Simulation summary

* orthorhombic Be₂AsN₃ (space group Cmc2₁): PET-OMAD-S (machine-learned potential) (remark: without LO-TO splitting) highest optical phonon frequency at Γ 823 cm-1
* rock-salt TiC (space group Fm-3m), +1.5% uniaxial strain along [001], other dimensions held: DFT-r2SCAN (remark: without LO-TO splitting) highest optical phonon frequency at Γ 505 cm-1
* orthorhombic PtRb₂Se₂ (space group Immm): DFT-HSE06 (remark: without LO-TO splitting) highest optical phonon frequency at Γ 220 cm-1
* orthorhombic WYO₄ (space group Cmmm): DFT-PBEsol (remark: without LO-TO splitting) highest optical phonon frequency at Γ 795 cm-1
* monoclinic KGeH₃ (germylpotassium) (space group P2₁/m): DFT-PBEsol (remark: without LO-TO splitting) highest optical phonon frequency at Γ 1720 cm-1
* tetragonal ScTaO₄ (scandium orthotantalate) (space group I4̄m2), -2.25% uniaxial strain along [001], other dimensions held: DFT-PBEsol (remark: without LO-TO splitting) highest optical phonon frequency at Γ 689 cm-1
* monoclinic SnSmF₇ (space group P2₁/c): DFT-r2SCAN (remark: without LO-TO splitting) highest optical phonon frequency at Γ 647 cm-1
* CoPt4Ni (space group P4/mmm): DFT-r2SCAN (remark: without LO-TO splitting) highest optical phonon frequency at Γ 251 cm-1
* AlTe (space group R-3m): rVV10 (remark: without LO-TO splitting) highest optical phonon frequency at Γ 423 cm-1
* orthorhombic AuAg₃Ti₃ (space group Cmmm): MACE-MPA-0 (machine-learned potential) (remark: without LO-TO splitting) highest optical phonon frequency at Γ 268 cm-1
* rhombohedral ordered In₀.₂₅Ga₀.₇₅P₀.₇₅As₀.₂₅ (space group R3m): DFT-r2SCAN (remark: without LO-TO splitting) highest optical phonon frequency at Γ 371 cm-1
* rhombohedral NiCoZr₂Si₂ (space group R3̄m): PET-OMat-S (machine-learned potential) (remark: without LO-TO splitting) highest optical phonon frequency at Γ 331 cm-1
* tetragonal In₄Sr (space group I4/mmm): DFT-r2SCAN (remark: has imaginary modes; without LO-TO splitting) highest optical phonon frequency at Γ 178 cm-1
* orthorhombic Ta₂Ba₂O₇ (space group Cmcm): r²SCANh (remark: without LO-TO splitting) highest optical phonon frequency at Γ 881 cm-1
* orthorhombic TaYN₂O (space group Fmmm): MACE-MPA-0 (machine-learned potential) (remark: without LO-TO splitting) highest optical phonon frequency at Γ 926 cm-1
* tetragonal Al₂CoIr₂FeTa₂ (space group P4̄m2): MACE-MPA-0 (machine-learned potential) (remark: doubtful: it relaxed to a cell whose proportions differ from the given one's by over 8%; without LO-TO splitting) highest optical phonon frequency at Γ 302 cm-1
* tetragonal Pt₂SrB₂C (space group I4/mmm): DFT-PBEsol (remark: without LO-TO splitting) highest optical phonon frequency at Γ 1310 cm-1
* tetragonal KNbO₃ (potassium metaniobate) (space group P4mm), -4.5% uniaxial strain along [001]: PET-MAD-S 1.6 (machine-learned potential) (remark: without LO-TO splitting) highest optical phonon frequency at Γ 468 cm-1; vs measured: unstrained KNbO3 (orthorhombic perovskite, Amm2): highest zone-centre phonon 600 cm⁻¹ (ceramic, 300 K, Raman)
* monoclinic Mg₂Ba₃As₄ (space group C2/m), at 6 GPa: PET-OMAD-S+D3(BJ) (machine-learned potential) (remark: without LO-TO splitting) highest optical phonon frequency at Γ 312 cm-1
* Ba3V4O13 (space group C2/c): DFT-r2SCAN (remark: without LO-TO splitting) highest optical phonon frequency at Γ 968 cm-1; vs measured: Ba3V4O13 (C2/c): highest zone-centre phonon 967 cm⁻¹ (powder, nanostructure, Raman)
* Pd2Au2Zn (space group I4/mmm): DFT-HSE06 (remark: without LO-TO splitting) highest optical phonon frequency at Γ 211 cm-1
* monoclinic Ca₆Se₅ (space group C2/m): r²SCAN+rVV10 (remark: without LO-TO splitting) highest optical phonon frequency at Γ 250 cm-1
* orthorhombic Re₂O₁₃S₂ (space group Pba2): r²SCAN+rVV10 (remark: without LO-TO splitting) highest optical phonon frequency at Γ 1365 cm-1
* monoclinic InCa₂SbO₆ (space group C2/m), -0.8% biaxial strain in the (100) plane: DFT-r2SCAN (remark: without LO-TO splitting) highest optical phonon frequency at Γ 762 cm-1
* rhombohedral YCsSSe (space group R3m): PET-OMAD-S (machine-learned potential) (remark: without LO-TO splitting) highest optical phonon frequency at Γ 251 cm-1
* tetragonal Cr₅W₄Nb (space group P4/mmm): DFT-PBEsol (remark: without LO-TO splitting) highest optical phonon frequency at Γ 332 cm-1
* orthorhombic TaSi (space group Pnma): PET-OMAD-S (machine-learned potential) (remark: without LO-TO splitting) highest optical phonon frequency at Γ 432 cm-1
* tetragonal Zn₈Mo (space group I4/mmm): PET-OMat-S (machine-learned potential) (remark: without LO-TO splitting) highest optical phonon frequency at Γ 192 cm-1
* tetragonal ordered ZnS₀.₂₅Se₀.₂₅Te₀.₅ (space group I4̄2m): PET-MAD-S 1.6 (machine-learned potential) (remark: without LO-TO splitting) highest optical phonon frequency at Γ 273 cm-1
* LaNiAl4Ge2 (space group R-3m), +2% biaxial strain in the (0001) plane, other dimensions held: DFT-r2SCAN (remark: without LO-TO splitting) highest optical phonon frequency at Γ 329 cm-1
* Ga4AlPSb4 (space group Imm2): DFT-PBEsol (remark: without LO-TO splitting) highest optical phonon frequency at Γ 363 cm-1
* orthorhombic ZnIrLaCa (space group Amm2): PET-OMat-S (machine-learned potential) (remark: without LO-TO splitting) highest optical phonon frequency at Γ 191 cm-1